Simulation summary

[HSE06] Zn2MgTe3 (Cc), (010) face, terminated by ZnTe over ZnTe, from the bulk band edges: surface electron affinity = 3.35 eV
[r2SCAN] Zn6Ba2Ge3 (P-62m): resistivity times mean free path along worst axis = 78.4 ×10⁻¹⁶ Ω m²
[r2SCAN] wurtzite AlN, Y–Ge defect pair (Y_Al–Ge_Al) (remark: the host may rearrange around Ge_Al–Y_Al(-1)): binding energy (positive if they attract) (Ge_Al(-1) + Y_Al(0) → Ge_Al–Y_Al(-1)) = 0.37 eV
[r2SCANh] AcSBr (P4/nmm): volume = 32.0 Å³/atom
[r2SCAN+rVV10] Ga2ZnTeSe3 (P1), T = 600 K: lattice thermal conductivity (a) = 3.3 W/(m K), lattice thermal conductivity (b) = 3.2 W/(m K), lattice thermal conductivity (c) = 4.0 W/(m K)
[HISS] ordered Ga1.5Al0.5Se0.5TeS1.5 (Cm): computed band gap = 0.88 eV
[r2SCAN] Ga5FeLa (P4/mmm) (remark: not the ground state; doubtful): density = 6.916 g/cm³, mean distance to the nearest neighbour = 2.651 Å, lattice constant a = 4.310 Å, lattice constant c = 7.023 Å, mean distance from the La site to its 12 nearest neighbours = 3.098 Å
[r2SCAN] Pb8Te (I4/mmm), (210) face: surface energy = 0.27 J/m2
[r2SCAN] Sr2BaF8 (Cm): mean Bader basin volume (Ba) = 23.3 Å³, mean Bader basin volume (Sr) = 16.5 Å³, mean Bader basin volume (F) = 14.9 Å³
[r2SCAN+rVV10] InGa3(BO3)4 (R32): mean electron effective mass = 0.49 m_e
[r2SCAN+SOC] half-Heusler FeTaSb, p-type carriers (remark: The undoped crystal's own electrons and holes change the coefficient by 10 μV/K or more up to 10¹⁸ per cm³ at 900 K, and the second set's often at heavier doping and lower temperature too. Those values hang on the gap, and on giving electrons and holes the same relaxation time. HSE06 gives these bands a gap of 1.57 eV): Seebeck coefficient at 300 K (doping 1e+18 per cm³) = 641 μV/K, Seebeck coefficient at 300 K (doping 1e+19 per cm³) = 444 μV/K, Seebeck coefficient at 300 K (doping 1e+20 per cm³) = 255 μV/K, Seebeck coefficient at 300 K (doping 1e+21 per cm³) = 108 μV/K
[r2SCAN+rVV10] InYBa2Se5 (Cmc21): bulk over shear modulus = 1.75, longitudinal sound speed = 3.62 km/s, transverse sound speed = 2.06 km/s, mean sound speed = 2.29 km/s, Debye temperature = 220 K, minimum lattice thermal conductivity = 0.45 W/(m K)
[r2SCAN+rVV10 with HSE06 band edges] Pnma GeS(100) on R-3m GeSb2Te4(0001): valence offset (film less substrate) = -0.45 eV
[r2SCAN+U shifted to the HSE06 gap] Ni2CuSrF8 (Cmmm): onset of direct absorption at 1 per μm = 5.94 eV, computed onset above band gap = 1.41 eV, onset of direct absorption at 10 per μm = 6.25 eV, direct absorption at 589 nm = 0.00 per μm, efficiency of an ideal solar cell 0.5 μm thick by direct absorption = 0.0 %
[AM05] CeB4 (P4/mbm): volume = 10.2 Å³/atom; vs expt.: volume = 10.62 Å³/atom (diffraction)
[r2SCAN] AuCu3Zr4 (Pmm2) (remark: elastically unstable): elastic constant (C44) = 62.3 GPa, elastic constant (C66) = 56.0 GPa
[LDA] AuMoTi2 (Fm-3m): formation energy = -0.34 eV/atom
[r2SCAN] VCoRuZn (F-43m): unscreened plasma energy of free electrons = 1.90 eV, lowest plasmon = 16.15 eV, sunlight absorbed by an opaque piece = 37 %, daylight through a 10 nm film = 8 %, mean interband ε2 from 800 to 2500 nm = 39
[r2SCAN+U] 9R-BaMnO3 (R-3m): volume = 13.0 Å³/atom; vs expt.: volume = 12.93 Å³/atom (diffraction)
[HSE06] monoclinic ZrO2 (P21/c), Sr on Zr's site next to a vacancy of O: binding energy (positive if they attract) (Sr_Zr(-2) + v_O(+2) → Sr_Zr–v_O(0)) = 1.70 eV, binding energy (positive if they attract) (Sr_Zr(-2) + v_O(+1) → Sr_Zr–v_O(-1)) = 1.06 eV, binding energy (positive if they attract) (Sr_Zr(-2) + v_O(0) → Sr_Zr–v_O(-2)) = 0.27 eV
[r2SCAN+rVV10 with HSE06 band edges] F-43m ZnSe(110) on Pna21 MgGeN2(010): valence offset (film less substrate) = 0.95 eV, conduction offset (film less substrate) = -0.88 eV
[r2SCAN] Zr4WZn3 (P4/mmm): resistivity times mean free path along worst axis = 29.1 ×10⁻¹⁶ Ω m²
[r2SCAN] Zn3IrSc6 (P21/m): volume = 19.2 Å³/atom
[r2SCAN+U] SrCo3C4O12 (R3): other spins edge below the valence band top = 0.09 eV, other spins edge above the conduction band bottom = 0.06 eV
[r2SCAN] Ga35CuN36 (P3m1): largest atomic moment = 0.73 μB, magnetisation = 0.00 T
[r2SCAN+SOC] Ge5Si11 (P1) (remark: The undoped crystal's own electrons and holes change the coefficient by 10 μV/K or more up to 10¹⁹ per cm³ at 900 K, and the second set's often at heavier doping and lower temperature too. Those values hang on the gap, and on giving electrons and holes the same relaxation time. r2SCAN usually makes a gap too narrow. HSE06 gives these bands a gap of 1.03 eV): undoped conductivity over relaxation time (600 K) = 0.010 ×10¹⁸ per Ω m s, undoped conductivity over relaxation time (900 K) = 0.20 ×10¹⁸ per Ω m s
[WC] Rh5Ta3 (Cmmm), -1.6% (001) biaxial strain: density of states within about 0.2 eV of the Fermi level = 0.817 states/eV per atom
[PBEsol+D3(BJ)] GaLiTe2 (P-4m2): mean electron effective mass = 0.17 m_e
[HSE06] Mn3O5F (P-1): sizes of the largest moments within atomic spheres (Mn) = 3.36 μB, sizes of the largest moments within atomic spheres (O) = 0.11 μB
[vdW-DF] PdPt4Fe5 (P2/m), (110) face, 9.2 Å thick (remark: doubtful: it includes the strain energy of another functional's geometry): surface energy = 2.03 J/m2
[r2SCAN] Zn8Ru3La3 (Immm): electrons per atom (filled shells, La 5d) = 2.6, band centre from the Fermi level (filled shells, La 5d) = -2.28 eV, electrons per atom (filled shells, La 4f) = 0.2, band centre from the Fermi level (filled shells, La 4f) = -1.42 eV, electrons per atom (filled shells, Ru 4d) = 7.7, band centre from the Fermi level (filled shells, Ru 4d) = -1.73 eV
[r2SCAN] rutile ZnF2 (P42/mnm), (100) surface, ending in F over Zn, from the bulk band edges: surface ionization energy = 9.11 eV